Calculated properties

| Crystal | Space group | System | measured | Method | Result |
|---|---|---|---|---|---|
| Zn5S4Se | R3m | - | - | Stillinger-Weber (force field) | lowest optical phonon at the zone centre (negative if imaginary) 46.79 cm⁻¹ |
| intermetallic LuTi2Ga4 | I4/mmm | uniaxial [001] strain of +1.2% | - | DFT-PBEsol | lowest optical phonon at the zone centre (negative if imaginary) 76.65 cm⁻¹ |
| intermetallic Hf2WAl3 | R-3m | uniaxial [0001] strain of +3%, laterally clamped | - | DFT-r2SCAN | lowest optical phonon at the zone centre (negative if imaginary) 102.2 cm⁻¹ |
| beta-cristobalite-type germanium dioxide | I-42d | biaxially strained by +1% in the (001) plane | GeO2 (P42/mnm): thermal conductivity = 52.9 W/(m K) (film, 1100 nm, along c, 300 K, time-domain thermoreflectance) | DFT-r2SCAN | lowest optical phonon at the zone centre (negative if imaginary) 148.4 cm⁻¹; mean lattice thermal conductivity at 300 K 10.98 W/(m K); lattice thermal conductivity across the c axis at 300 K 12.52 W/(m K); lattice thermal conductivity along the c axis at 300 K 7.905 W/(m K); mean lattice thermal conductivity at 300 K with a single isotope of each element 11.13 W/(m K) |
| intermetallic NaBeBi | P6_3/mmc | - | - | DFT-PBEsol | lowest optical phonon at the zone centre (negative if imaginary) 37.19 cm⁻¹ |
| tin carbide (Sn7C3) | Imm2 | - | - | DFT-r2SCAN | lowest optical phonon at the zone centre (negative if imaginary) 24.05 cm⁻¹ |
| Ti2Sn3C5 | R3m | - | - | PET-OMAD-S (machine-learned potential) | lowest optical phonon at the zone centre (negative if imaginary) 69.63 cm⁻¹; mean lattice thermal conductivity at 300 K 44.37 W/(m K); lattice thermal conductivity across the c axis at 300 K 57.75 W/(m K); lattice thermal conductivity along the c axis at 300 K 17.62 W/(m K); mean lattice thermal conductivity at 300 K with a single isotope of each element 53.41 W/(m K) |
| SnO (tin monoxide) | Pmn2_1 | +2.25% shear deformation between [100] and [010] | - | rVV10 | lowest optical phonon at the zone centre (negative if imaginary) 94.75 cm⁻¹ |
| MnIn12 | Im-3 | - | - | SevenNet-l3i5 (machine-learned potential) | lowest optical phonon at the zone centre (negative if imaginary) 22.18 cm⁻¹ |
| D022 VAl3 | I4/mmm | +0.5% biaxial strain in the (110) plane | - | MACE-MPA-0 (machine-learned potential) | lowest optical phonon at the zone centre (negative if imaginary) 192.1 cm⁻¹ |
| YLu2F3Br6 | C2/m | uniaxial [001] strain of -0.5% | - | PET-OMAD-S+D3(BJ) (machine-learned potential) | lowest optical phonon at the zone centre (negative if imaginary) 32.23 cm⁻¹ |
| RePt5 | P-62m | - | - | PET-OMAD-S (machine-learned potential) | lowest optical phonon at the zone centre (negative if imaginary) 73.78 cm⁻¹ |
| intermetallic Hf4AgCu | P4/mmm | - | - | SevenNet-0 (machine-learned potential) | lowest optical phonon at the zone centre (negative if imaginary) 44.85 cm⁻¹ |
| ordered Mg0.25Cd0.25Zn0.5Te | P3m1 | - | - | PET-OMat-S+D3(BJ) (machine-learned potential) | lowest optical phonon at the zone centre (negative if imaginary) 25.37 cm⁻¹; mean lattice thermal conductivity at 300 K 4.259 W/(m K); lattice thermal conductivity across the c axis at 300 K 4.734 W/(m K); lattice thermal conductivity along the c axis at 300 K 3.309 W/(m K); mean lattice thermal conductivity at 300 K with a single isotope of each element 4.361 W/(m K) |
| intermetallic ZrCoNiZn | F-43m | - | - | DFT-PBEsol | lowest optical phonon at the zone centre (negative if imaginary) 160.1 cm⁻¹ |
| RhIrCu6 | P4/mmm | - | - | PET-OMat-S (machine-learned potential) | lowest optical phonon at the zone centre (negative if imaginary) 98.76 cm⁻¹ |
| SC16 GaAs | Pa-3 | - | - | DFT-r2SCAN | lowest optical phonon at the zone centre (negative if imaginary) 71.47 cm⁻¹ |
| intermetallic Ba2Ni2In | R-3m | - | - | DFT-PBEsol | lowest optical phonon at the zone centre (negative if imaginary) 36.37 cm⁻¹ |
| ordered InP0.2As0.4Sb0.4 | C2/m | +6.75% shear deformation between [001] and [010] | - | DFT-PBEsol | lowest optical phonon at the zone centre (negative if imaginary) 27.03 cm⁻¹ |
| 1T-hafnium disulfide | P-3m1 | +3% shear deformation between [1-100] and [11-20] | - | rVV10 | lowest optical phonon at the zone centre (negative if imaginary) 131.5 cm⁻¹; mean lattice thermal conductivity at 300 K 10.18 W/(m K); lattice thermal conductivity across the c axis at 300 K 13.73 W/(m K); mean lattice thermal conductivity at 300 K with a single isotope of each element 10.23 W/(m K) |
| ordered Si0.5Ge0.125Sn0.375 | Cm | - | - | PET-OMat-S (machine-learned potential) | lowest optical phonon at the zone centre (negative if imaginary) 53.60 cm⁻¹ |
| Ti4CSb2P | P-3m1 | - | - | DFT-HSE06 | lowest optical phonon at the zone centre (negative if imaginary) 90.75 cm⁻¹ |
| YNbO4 (yttrium niobate) | Cmmm | - | - | DFT-PBEsol | lowest optical phonon at the zone centre (negative if imaginary) -180.7 cm⁻¹; mean electronic relative permittivity 5.319; long-wavelength refractive index (mean over directions) 2.306 |
| indium gallium antimonide (In4Ga3Sb7) | R3m | - | - | DFT-PBEsol | lowest optical phonon at the zone centre (negative if imaginary) 20.91 cm⁻¹; mean lattice thermal conductivity at 300 K 8.467 W/(m K); lattice thermal conductivity across the c axis at 300 K 9.125 W/(m K); lattice thermal conductivity along the c axis at 300 K 7.151 W/(m K); mean lattice thermal conductivity at 300 K with a single isotope of each element 8.529 W/(m K) |